When cubic Zn2PdMg (space group Fm-3m) is calculated with r2SCAN+rVV10, the formation energy is -0.36 eV per atom.
We ran TM on orthorhombic IrRu7 (space group Cmm2) and found that its volume is 13.6 Å³ per atom.
We ran DFT-PBEsol on tetragonal ordered In0.2Al0.8N (space group I-4) and found that its static dielectric constant is 9.3.
We ran r2SCAN+U shifted to the HSE06 gap on monoclinic WLiO3 (space group C2/m) and found that its computed onset above band gap is 0.10 eV, its onset of direct absorption at 10 per μm is 2.62 eV, its direct absorption at 589 nm is 0.00 per μm and its efficiency of an ideal solar cell 0.5 μm thick by direct absorption is 15.0 %.
When mobile holes (h⁺) in tetragonal AlAgGeSe4 (space group I-4) is calculated with HSE06 + spin-orbit coupling, the Seebeck coefficient at 300 K (doping 1e+18 per cm³) is 626 μV/K, the Seebeck coefficient at 300 K (doping 1e+19 per cm³) is 437 μV/K, the Seebeck coefficient at 300 K (doping 1e+20 per cm³) is 284 μV/K and the Seebeck coefficient at 300 K (doping 1e+21 per cm³) is 139 μV/K.
When monoclinic TiFe2O5 (space group C2/c) is calculated with r2SCAN+U, the hole mass (at 14° from c) is 1.2 m_e, the hole mass (along b) is 4.0 m_e and the hole mass (at 14° from the normal to the bc plane) is 6.8 m_e.
We ran r2SCAN with HSE06 band edges on an oxygen vacancy in monoclinic ordered PbZr0.75Ti0.25O3 (space group Pm) (site 1b at 0.11 0.5 0.43, in the growth that favours it most) (remark: further charges may be stable; The perfect crystal gains by a distortion that a defect or a carrier set off in another calculation, so it is probably unstable at 0 K, and these numbers are for the undistorted form) and found that its formation energy with Fermi level in mid gap is 0.41 eV.
When trigonal ZnMg5Te6 (space group P-31m) (-1% uniaxial strain along [0001]) is calculated with hybrid DFT (HSE06) (remark: without LO-TO splitting), the highest zone-center phonon is 299 cm⁻¹.
When cubic NbAlBa2O6 (space group Fm-3m) (at 3 GPa) is calculated with DFT (r2SCAN), the volume is 12.5 Å³ per atom.
We ran DFT (r2SCAN) on hexagonal ScAuO2 (space group P6_3/mmc) and found that its computed band gap is 2.24 eV.
When cubic GaCuHfSc (space group F-43m) is calculated with DFT (r2SCAN), the sizes of spin moments (with spin-orbit coupling, Sc) is 0.26 μB, the sizes of spin moments (with spin-orbit coupling, Hf) is 0.25 μB and the net spin moment (with spin-orbit coupling) is 0.87 μB per formula unit.
When BaHg (space group Pm-3m) is calculated with r2SCAN+rVV10, the formation energy is -0.60 eV per atom.
We ran SCAN on rhombohedral Ge7S2SeTe4 (space group R3m) and found that its computed smallest direct gap is 0.677 eV.
We ran r2SCAN+rVV10 on Cmcm ZrGe2(021) on P63/mmc C(0001) and found that its work of separation is 0.34 J/m², its shortest distance across is 3.29 Å and its contact potential is 0.42 eV.
We ran revPBE+D3 on B1 MgS and found that its formation energy is -1.63 eV per atom. Experimentally, it has a formation enthalpy of -1.79 eV/atom (298 K, thermochemical tables).
When tetragonal Ag2Ti (space group P4/nmm) is calculated with DFT (r2SCAN), the formation energy is -0.03 eV per atom.